First-principles data

| Compound | Symmetry | measured | Functional | Result |
|---|---|---|---|---|
| cubic strontium titanate | No. 221 | density 5.13 g/cm³ (isometric, single crystal) | DFT (r2SCAN) | density 5.11 g/cm³; energy above competing phases -46 meV/atom; cohesive energy 6.45 eV/atom |
| Al$_2$PAs | No. 115 | - | DFT-PBEsol | bulk modulus 79 GPa |
| vanadium dioxide(M1) | - | density 4.654 g/cm³ | r2SCAN+U | density 4.65 g/cm³ |
| MgHg$_2$S$_3$ | No. 156 | - | DFT (r2SCAN) | lattice constant a 4.138 Å; lattice constant c 10.08 Å; density 5.795 g/cm³; mean distance to the nearest neighbour 2.509 Å; shortest distance between two atoms 2.447 Å |
| CoRhSe4 | P2/m | - | DFT (r2SCAN) | density 7.15 g/cm³; energy above competing phases 17 meV/atom; cohesive energy 3.79 eV/atom; states at Fermi level 0.31 per eV per atom |
| Hf$_3$Ti$_2$Co$_5$As$_5$ | No. 160 | - | DFT (r2SCAN) | net moment 0.00 μB/atom |
| LiEuH3 | Pm-3m | - | DFT (r2SCAN) | energy of formation -0.60 eV/atom |
| cubic boron arsenide | - | smallest direct gap 4.12 eV (298 K, ellipsometry) | GW (G0W0 from LDA) | theoretical smallest direct gap 4.186 eV |
| α-titanium | - | shear modulus 43.8 GPa (293 K), Young's modulus 110 GPa (hcp), C11 162.4 GPa (α, hexagonal close-packed, single crystal, 298 K, adiabatic), C12 92 GPa (hcp alpha, single crystal, ultrasonic), C13 69 GPa (α, hexagonal close-packed, single crystal, 298 K, adiabatic) | DFT-PBEsol | density of states within about 0.2 eV of the Fermi level 1.054 states/eV per atom; shear modulus (Hill average) 44.98 GPa; Young's modulus (Hill average) 119.8 GPa; elastic constant C11 179.9 GPa; elastic constant C12 92.36 GPa; elastic constant C13 82.79 GPa |
| Ru$_5$Pt | No. 155 | - | SevenNet-l3i5 (machine-learned potential) | lowest optical phonon at the zone centre (negative if imaginary) 85.28 cm⁻¹ |
| NbW8Mo | R3m | - | DFT (r2SCAN) | density 17.16 g/cm³ |
| CrS2 | Pa-3 | - | DFT-PBE | net moment 0.69 μB/atom |